At the r²SCAN level, La5Pt2Si2 (Cmce, orthorhombic) shows an electrons per atom (filled shells, La 5d) of 2.1, a band centre from the Fermi level (filled shells, La 5d) of -2.13 eV, an electrons per atom (filled shells, La 4f) of 0.2, a band centre from the Fermi level (filled shells, La 4f) of -1.89 eV, an electrons per atom (filled shells, Pt 5d) of 8.9 and a band centre from the Fermi level (filled shells, Pt 5d) of -3.45 eV. At the TASK level, As2Se3 (arsenic selenide) (R-3m, rhombohedral) shows a calculated excess of the least direct gap over the band gap in TASK of 0.04 eV. According to r²SCAN, Ti6CrCo5 (Cmmm, orthorhombic) has a magnetisation of 0.22 T and a spin polarisation at Fermi level of 60 %. According to r2SCAN+rVV10, Cs2KPuBr6 (Fm-3m, cubic) has an energy above hull of 36 meV/atom, a cohesive energy of 3.51 eV/atom, a density of 4.17 g/cm³ and a formation energy with spin-orbit coupling of -1.989 eV/atom. At the r²SCAN level, ScAlCO (R-3m, rhombohedral) (temperature: 600 K) shows a median free path (heat carriers) of 22 nm, a median speed (heat carriers) of 5.2 km/s and a median lifetime (heat carriers) of 3.8 ps. At the r²SCAN level, TiCoPdSn (F-43m, cubic) shows an interband ε2 (3 eV) of 21 and an interband ε2 (5 eV) of 11. At the r²SCAN level, L10 FeNi (P4/mmm, tetragonal) shows a field gradient Vzz (Fe) of 3.05 ×10²¹ V/m², a field gradient's asymmetry (Fe) of 0.00, a field gradient Vzz (Ni) of -0.85 ×10²¹ V/m², a field gradient's asymmetry (Ni) of 0.00, a quadrupole coupling size (Ni) of 3.32 MHz and a highest NQR line (Ni) of 1.66 MHz. At the r2SCAN+rVV10 level, a body-centered cubic Nb (100)/rock-salt PbPo (100) junction (remark: this method failed a lab check: work of separation) shows a work of separation of 2.37 J/m². According to r2SCAN with HSE06 band edges, Fe replacing Ti (Fe_Ti) in Ba4Ti3O10 (Fmm2, orthorhombic) (direct coordinates 0 0.14 0.49, Wyckoff symbol 8c) has a transition level above valence band (+1/0) of 1.32 eV, a transition level below conduction band (+1/0) of 2.52 eV, a transition level above valence band (0/-1) of 1.52 eV, a transition level below conduction band (0/-1) of 2.32 eV and a transition level above valence band (-1/-2) of 3.08 eV. At the r2SCAN+rVV10 level, rhombohedral BiI3 (R-3) shows a calculated least direct gap of 2.74 eV and a calculated band gap with spin-orbit coupling of 1.50 eV. Experimentally, it has a smallest direct gap of 1.96 eV (single crystal, spectroscopic ellipsometry) and an optical gap of 1.73 eV (298 K, optical absorption). At the r2SCAN+rVV10 level, melt-quenched amorphous (SiO2)0.714(B2O3)0.19(ZrO2)0.095 (remark: a learned potential made the glass; this method failed its lab check; its conductivities tend to be low) shows a Allen-Feldman thermal conductivity (600 K) of 0.843 W/(m K). According to r²SCAN, Y6SiSe5 (C2/m, monoclinic) has a unscreened plasma energy of free electrons of 4.15 eV, a least unscreened plasma energy over polarisations of 3.91 eV, a lowest plasmon of 1.84 eV, a width of clear window above plasmon of 0.00 eV, a sunlight absorbed by an opaque piece of 49 % and a daylight through a 10 nm film of 68 %. According to r2SCAN+rVV10, the (10-1) surface of Sb4As2Se3 (C2/m) (ending in half a plane of Se over Se and Sb) has a tensile surface stress averaged over directions of 0.5 N/m. At the HSE06 level, the Ru vacancy (V_Ru) in BiRuSe (P21/c, monoclinic) (remark: further charges may be stable) shows a transition level above valence band (+1/0) of 0.39 eV, a transition level below conduction band (+1/0) of 0.56 eV, a transition level above valence band (0/-1) of 0.47 eV, a transition level below conduction band (0/-1) of 0.47 eV, a transition level above valence band (-1/-2) of 0.58 eV and a transition level below conduction band (-1/-2) of 0.36 eV. According to Ziman's formula (on r2SCAN's electron-phonon coupling, with PBEsol's spin-orbit correction), LiPt (P-6m2, hexagonal) has a rise of the phonon-limited resistivity with temperature at 300 K in r2SCAN, with any correction for spin-orbit coupling of 0.362 % per K. At the optB88-vdW level, ordered NbFeRuAl0.75Ga0.25 (P-43m, cubic) (remark: doubtful: it includes the strain energy of another functional's geometry) shows an energy of formation of -0.49 eV/atom. According to PBE0, a vacancy–vacancy defect pair (V_Ge–V_O) in alpha-quartz germania (P3121, trigonal) (remark: the host may rearrange around v_Ge–v_O(0); v_Ge–v_O(0) may not be converged; v_Ge–v_O can rearrange into a lower defect; v_Ge can rearrange into a lower defect) has a binding energy (positive if they attract) (v_Ge(0) + v_O(0) → v_Ge–v_O(0)) of 3.81 eV. At the r²SCAN level, a random solid solution of Ti2GaC0.75N0.25 (P63/mmc, hexagonal) shows a mean nearest neighbour distances (Ti–C) of 2.10 Å and a mean nearest neighbour distances (Ti–N) of 2.09 Å. According to r²SCAN, Sr2IrPt3Sn4 (P-4m2, tetragonal) has an electrons per atom (filled shells, Ir 5d) of 8.3, a band centre from the Fermi level (filled shells, Ir 5d) of -2.51 eV, an electrons per atom (filled shells, Pt 5d) of 9.1, a band centre from the Fermi level (filled shells, Pt 5d) of -3.56 eV, an electrons per atom (filled shells, Sn 5s) of 1.5 and a band centre from the Fermi level (filled shells, Sn 5s) of -7.88 eV. According to HISS, Ta3Ti2W3 (Immm, orthorhombic) (-1.6% [001] uniaxial strain) has a volume of 16.7 Å³/atom. According to r²SCAN, the (10-10) surface plane of LaScGa2Al2 (P-3m1, trigonal) (GaAl termination above LaSc) has a work function of 4.43 eV. According to r2SCAN+rVV10, a tetragonal NbP (001)/kesterite-type Cu2ZnSnS4 (001) junction has a shortest distance across of 2.40 Å. At the optPBE-vdW level, the (101) surface plane of RhCo2 (P4/nmm, tetragonal) (d_slab = 10.0 Å) shows a work function of 4.79 eV. According to r2SCAN+rVV10, KCuThSe3 (Cmcm, orthorhombic) has an electron density of states mass of 1.0 m_e, an effective density of conduction states at 300 K of 2.5e+19 per cm³, a distance to the next conduction band of 0.13 eV, a hole mass of 1.2 m_e, a hole density of states mass of 2.1 m_e and an effective density of valence states at 300 K of 7.5e+19 per cm³.